According to r²SCAN, VSe (space group P6₃/mmc, hexagonal) (remark: not the ground state; doubtful) has a heat of formation of -0.9 eV atom⁻¹.

At the r2SCAN+rVV10, for the best-conducting or the mean polarisation level, Ag₂CaSr₂O₅ (space group Immm, orthorhombic) shows a photon energy at which the interband ε_2 reaches 1 for the best-conducting or the mean polarization of 1.94 eV and a lowest plasmon energy (best-conducting or mean polarization) of 2.57 eV.

According to GGA-PBE, KBeBH₆ (space group P2₁, monoclinic) has a ρ of 1.03 g/cc, an energy above the convex hull of competing phases of 55 meV atom⁻¹ and a cohesive energy of 2.95 eV atom⁻¹.

At the GGA-PBEsol level, CuLaSi (space group P6̄m2, hexagonal) shows a V/N of 21 A^3/atom. In the lab, CuLaSi (P63/mmc) shows a volume of 21.41 Å³/atom (diffraction).

According to GGA-PBEsol, Ru (at p = 4.5 GPa) has a V/N of 13 A^3/atom. When Ru (P63/mmc) at ambient pressure is measured, the volume is 13.55 Å³/atom (diffraction).

According to DD-r2SCANH with spin-orbit coupling, pyrite-type FeSe₂ has a theoretical band gap E_g of 0.8 eV. In the lab, FeSe2 (Pnnm) shows a band gap of 0.9 eV.

According to r²SCAN, AgAuI2 (space group I4/mcm) has an average DOS within approximately ±0.2 eV of the Fermi level of 0.488 states/eV per atom.

According to PBE0, ordered Si₀.₅Ge₀.₂₅Sn₀.₂₅ (space group Pmm2, orthorhombic) (+2.25% equibiaxial strain in (001)) (remark: doubtful: the step to a band edge, which was taken from another method's bands, may not hold here) has a theoretical E_g (direct) of 1.510 eV.

According to r²SCAN, Be₃Ni₆Si₂ (space group R3̄m, rhombohedral) has a ρ of 6.77 g/cc, an energy above the convex hull of competing phases of 58 meV atom⁻¹, a cohesive energy of 4.87 eV atom⁻¹ and a DOS at the Fermi level of 0.50 per eV per atom.

At the Stillinger-Weber (force field) level, zincblende CdS (space group F4̄3m, cubic) shows a V/N of 25 A^3/atom. In the lab, it shows a volume of 24.81 Å³/atom (diffraction).

At the GGA-PBE level, BiZnCs (space group P2₁3, cubic) shows a net magnetization of 0.0 μ_B/atom.

According to GGA-PBEsol, GaAlSb2 (space group P-4m2) (-1.2% biaxial strain in the (001) plane) has a CBM effective mass of 0.11 m_e.